Computed values

Task: estimate the DFT-r2SCAN result for HfZrP (Pnma).
Answer: energy above the convex hull 12 meV/atom, cohesive energy (E_coh) 6.29 eV per atom, DOS at the Fermi level 0.59 per eV per atom, unrenormalised electronic heat capacity coefficient 4.17 mJ/(mol K²), volumetric mass density 9.03 g/cc and spin-orbit-corrected formation energy per atom -1.143 eV per atom

Q: What does r2SCAN+rVV10 give for tetragonal Ba2Pd3AuSb4 (P-4m2, No. 115)?
A: The energy above the convex hull is 10 meV/atom, the cohesive energy (E_coh) is 4.11 eV per atom, the DOS at the Fermi level is 0.47 per eV per atom, the unrenormalised electronic heat capacity coefficient is 11.0 mJ/(mol K²), the volumetric mass density is 8.63 g/cc and the spin-orbit-corrected formation energy per atom is -0.829 eV per atom.

Task: estimate the DFT-r2SCAN result for monoclinic LaIrSi (P21/c, No. 14).
Answer: energy above the convex hull 53 meV/atom, cohesive energy (E_coh) 6.29 eV per atom, DOS at the Fermi level 0.35 per eV per atom, unrenormalised electronic heat capacity coefficient 2.49 mJ/(mol K²), volumetric mass density 9.13 g/cc and spin-orbit-corrected formation energy per atom -1.036 eV per atom
As measured, LaIrSi (P213) has a Sommerfeld coefficient of 2.799 mJ/(mol K²) (at a low temperature, from the heat capacity, on a polycrystal).

Q: What does DFT-r2SCAN give for tetragonal Co4ZnGa5 (P4/mmm, No. 123)?
A: The energy above the convex hull is 89 meV/atom, the cohesive energy (E_coh) is 3.55 eV per atom, the DOS at the Fermi level is 0.27 per eV per atom, the unrenormalised electronic heat capacity coefficient is 6.3 mJ/(mol K²) and the volumetric mass density is 8.72 g/cc.

Q: What does r2SCAN+rVV10 give for BaY4Te6 (Cmcm)?
A: The energy above the convex hull is 27 meV/atom, the cohesive energy (E_coh) is 4.88 eV per atom, the DOS at the Fermi level is 0.36 per eV per atom, the unrenormalised electronic heat capacity coefficient is 9.3 mJ/(mol K²), the volumetric mass density is 5.82 g/cc and the spin-orbit-corrected formation energy per atom is -1.722 eV per atom.

Task: estimate the DFT-r2SCAN result for Na4Pb (I4/m).
Answer: energy above the convex hull 18 meV/atom, cohesive energy (E_coh) 1.61 eV per atom, DOS at the Fermi level 0.22 per eV per atom, unrenormalised electronic heat capacity coefficient 2.55 mJ/(mol K²), volumetric mass density 3.33 g/cc and spin-orbit-corrected formation energy per atom -0.203 eV per atom

Q: What does DFT-r2SCAN give for Ba3Pd2Ag2Zn4 (P-3m1)?
A: The energy above the convex hull is 116 meV/atom, the cohesive energy (E_coh) is 2.66 eV per atom, the DOS at the Fermi level is 0.34 per eV per atom, the unrenormalised electronic heat capacity coefficient is 8.9 mJ/(mol K²) and the volumetric mass density is 6.29 g/cc.

Task: estimate the r2SCAN+rVV10 result for SrLa5P6 (C2/m).
Answer: energy above the convex hull 59 meV/atom, cohesive energy (E_coh) 5.36 eV per atom, DOS at the Fermi level 0.62 per eV per atom, unrenormalised electronic heat capacity coefficient 17.5 mJ/(mol K²) and volumetric mass density 4.80 g/cc

Task: estimate the DFT-r2SCAN result for tetragonal Y5Zn2Te (I4/mcm, No. 140).
Answer: energy above the convex hull 21 meV/atom, cohesive energy (E_coh) 3.81 eV per atom, DOS at the Fermi level 0.64 per eV per atom, unrenormalised electronic heat capacity coefficient 12.08 mJ/(mol K²), volumetric mass density 5.53 g/cc and spin-orbit-corrected formation energy per atom -0.581 eV per atom

Task: estimate the DFT-r2SCAN result for rhombohedral Cr4PuS8 (R-3m, No. 166).
Answer: energy above the convex hull 35 meV/atom, cohesive energy (E_coh) 4.33 eV per atom, DOS at the Fermi level 0.29 per eV per atom, unrenormalised electronic heat capacity coefficient 8.7 mJ/(mol K²), volumetric mass density 4.54 g/cc and spin-orbit-corrected formation energy per atom -1.190 eV per atom

Task: estimate the DFT-r2SCAN result for BiRe2O6 (C2/c).
Answer: energy above the convex hull 0.0 meV/atom, cohesive energy (E_coh) 5.44 eV per atom, DOS at the Fermi level 0.25 per eV per atom, unrenormalised electronic heat capacity coefficient 5.31 mJ/(mol K²), volumetric mass density 10.26 g/cc and spin-orbit-corrected formation energy per atom -1.552 eV per atom

Task: estimate the DFT-r2SCAN result for monoclinic LaCuH4 (P21/m, No. 11).
Answer: energy above the convex hull 11 meV/atom, cohesive energy (E_coh) 3.31 eV per atom, DOS at the Fermi level 0.04 per eV per atom, unrenormalised electronic heat capacity coefficient 0.66 mJ/(mol K²) and volumetric mass density 5.71 g/cc

Q: What does r2SCAN+rVV10 give for monoclinic Cs2Rb3BaCl6 (C2/m, No. 12)?
A: The energy above the convex hull is 82 meV/atom, the cohesive energy (E_coh) is 3.40 eV per atom, the DOS at the Fermi level is 0.35 per eV per atom, the unrenormalised electronic heat capacity coefficient is 9.8 mJ/(mol K²) and the volumetric mass density is 3.31 g/cc.

Q: What does DFT-r2SCAN give for monoclinic La2Pt6P (C2/m, No. 12)?
A: The energy above the convex hull is 113 meV/atom, the cohesive energy (E_coh) is 6.04 eV per atom, the DOS at the Fermi level is 0.32 per eV per atom, the unrenormalised electronic heat capacity coefficient is 6.75 mJ/(mol K²), the volumetric mass density is 14.62 g/cc and the spin-orbit-corrected formation energy per atom is -0.964 eV per atom.

Task: estimate the DFT-r2SCAN result for Y2MgAg2 (P4/mbm).
Answer: energy above the convex hull 15 meV/atom, cohesive energy (E_coh) 3.42 eV per atom, DOS at the Fermi level 1.08 per eV per atom, unrenormalised electronic heat capacity coefficient 12.75 mJ/(mol K²) and volumetric mass density 5.70 g/cc

Q: What does DFT-r2SCAN give for tetragonal Y2TaRu5Si2 (P4/mbm, No. 127)?
A: The energy above the convex hull is 0.0 meV/atom, the cohesive energy (E_coh) is 6.43 eV per atom, the DOS at the Fermi level is 0.30 per eV per atom, the unrenormalised electronic heat capacity coefficient is 7.1 mJ/(mol K²), the volumetric mass density is 9.47 g/cc and the spin-orbit-corrected formation energy per atom is -0.730 eV per atom.

Task: estimate the DFT-r2SCAN result for monoclinic MnPd2Pt8 (C2/m, No. 12).
Answer: energy above the convex hull 9 meV/atom, cohesive energy (E_coh) 5.38 eV per atom, DOS at the Fermi level 1.18 per eV per atom, unrenormalised electronic heat capacity coefficient 30.7 mJ/(mol K²), volumetric mass density 18.28 g/cc and spin-orbit-corrected formation energy per atom -0.198 eV per atom

Task: estimate the DFT-r2SCAN result for orthorhombic AgPd2(PO4)2 (Fddd, No. 70).
Answer: energy above the convex hull 0.0 meV/atom, cohesive energy (E_coh) 4.59 eV per atom, DOS at the Fermi level 0.37 per eV per atom, unrenormalised electronic heat capacity coefficient 11.3 mJ/(mol K²) and volumetric mass density 5.51 g/cc

Task: estimate the DFT-r2SCAN result for orthorhombic La3Mg4Ge4 (Immm, No. 71).
Answer: energy above the convex hull 58 meV/atom, cohesive energy (E_coh) 3.75 eV per atom, DOS at the Fermi level 0.42 per eV per atom, unrenormalised electronic heat capacity coefficient 11.0 mJ/(mol K²) and volumetric mass density 5.04 g/cc

Q: What does DFT-r2SCAN give for orthorhombic Li2La2Si3 (Cmcm, No. 63)?
A: The energy above the convex hull is 0.0 meV/atom, the cohesive energy (E_coh) is 4.26 eV per atom, the DOS at the Fermi level is 0.14 per eV per atom, the unrenormalised electronic heat capacity coefficient is 2.24 mJ/(mol K²) and the volumetric mass density is 4.23 g/cc.

Q: What does DFT-r2SCAN give for rhombohedral Zr2ZnAl3 (R-3m, No. 166)?
A: The energy above the convex hull is 0.0 meV/atom, the cohesive energy (E_coh) is 4.52 eV per atom, the DOS at the Fermi level is 0.42 per eV per atom, the unrenormalised electronic heat capacity coefficient is 6.00 mJ/(mol K²) and the volumetric mass density is 5.27 g/cc.

Task: estimate the DFT-r2SCAN result for cubic Rb4CePa3O12 (Im-3m, No. 229).
Answer: energy above the convex hull 40 meV/atom, cohesive energy (E_coh) 6.16 eV per atom, DOS at the Fermi level 0.39 per eV per atom, unrenormalised electronic heat capacity coefficient 18.4 mJ/(mol K²), volumetric mass density 6.72 g/cc and spin-orbit-corrected formation energy per atom -3.187 eV per atom

Task: estimate the DFT-r2SCAN result for tetragonal Ca2MnRh4P3 (P-4m2, No. 115).
Answer: energy above the convex hull 30 meV/atom, cohesive energy (E_coh) 4.90 eV per atom, DOS at the Fermi level 0.35 per eV per atom, unrenormalised electronic heat capacity coefficient 8.3 mJ/(mol K²) and volumetric mass density 6.57 g/cc

Q: What does r2SCAN+rVV10 give for tetragonal AgSn3Se4 (I4/mmm, No. 139)?
A: The energy above the convex hull is 40 meV/atom, the cohesive energy (E_coh) is 3.42 eV per atom, the DOS at the Fermi level is 0.35 per eV per atom, the unrenormalised electronic heat capacity coefficient is 6.64 mJ/(mol K²), the volumetric mass density is 6.55 g/cc and the spin-orbit-corrected formation energy per atom is -0.369 eV per atom.

Task: estimate the DFT-r2SCAN result for orthorhombic ZrTi4Ga2 (Cmmm, No. 65).
Answer: energy above the convex hull 84 meV/atom, cohesive energy (E_coh) 4.64 eV per atom, DOS at the Fermi level 0.64 per eV per atom, unrenormalised electronic heat capacity coefficient 10.57 mJ/(mol K²) and volumetric mass density 5.66 g/cc

Task: estimate the DFT-r2SCAN result for tetragonal SrFeIrP2 (I-4m2, No. 119).
Answer: energy above the convex hull 74 meV/atom, cohesive energy (E_coh) 4.91 eV per atom, DOS at the Fermi level 0.75 per eV per atom, unrenormalised electronic heat capacity coefficient 8.80 mJ/(mol K²), volumetric mass density 7.27 g/cc and spin-orbit-corrected formation energy per atom -0.833 eV per atom

Q: What does r2SCAN+rVV10 give for tetragonal BiTh4Te3 (P4/mmm, No. 123)?
A: The energy above the convex hull is 9 meV/atom, the cohesive energy (E_coh) is 5.57 eV per atom, the DOS at the Fermi level is 0.53 per eV per atom, the unrenormalised electronic heat capacity coefficient is 10.00 mJ/(mol K²), the volumetric mass density is 10.94 g/cc and the spin-orbit-corrected formation energy per atom is -1.123 eV per atom.

Task: estimate the r2SCAN+rVV10 result for rhombohedral BiInS2 (R-3m, No. 166).
Answer: energy above the convex hull 30 meV/atom, cohesive energy (E_coh) 3.39 eV per atom, DOS at the Fermi level 0.13 per eV per atom, unrenormalised electronic heat capacity coefficient 1.24 mJ/(mol K²), volumetric mass density 6.35 g/cc and spin-orbit-corrected formation energy per atom -0.536 eV per atom

Task: estimate the DFT-r2SCAN result for orthorhombic LaEu2B2N4 (Immm, No. 71).
Answer: energy above the convex hull 27 meV/atom, cohesive energy (E_coh) 5.76 eV per atom, DOS at the Fermi level 0.76 per eV per atom, unrenormalised electronic heat capacity coefficient 16.20 mJ/(mol K²) and volumetric mass density 7.02 g/cc

Task: estimate the DFT-r2SCAN result for monoclinic Ba3Sr6Ca2 (C2/m, No. 12).
Answer: energy above the convex hull 44 meV/atom, cohesive energy (E_coh) 1.88 eV per atom, DOS at the Fermi level 0.60 per eV per atom, unrenormalised electronic heat capacity coefficient 15.5 mJ/(mol K²) and volumetric mass density 2.71 g/cc

Task: estimate the DFT-r2SCAN result for CaY15O24 (C2).
Answer: energy above the convex hull 31 meV/atom, cohesive energy (E_coh) 7.06 eV per atom, DOS at the Fermi level 0.35 per eV per atom, unrenormalised electronic heat capacity coefficient 32.4 mJ/(mol K²) and volumetric mass density 4.87 g/cc

Task: estimate the DFT-r2SCAN result for hexagonal Mg2MnNi3 (P63/mmc, No. 194).
Answer: energy above the convex hull 0.0 meV/atom, cohesive energy (E_coh) 3.63 eV per atom, DOS at the Fermi level 0.44 per eV per atom, unrenormalised electronic heat capacity coefficient 6.18 mJ/(mol K²) and volumetric mass density 5.73 g/cc